Calculated properties

LiFeS2 [Pna2_1, No. 33] by PBE → cell volume per atom 20 A^3/atom
InGaO3 [R3m] by PBE → cell volume per atom 12 A^3/atom [expt.: InGaO3 (P63/mmc): volume 11.42 Å³/atom (diffraction)]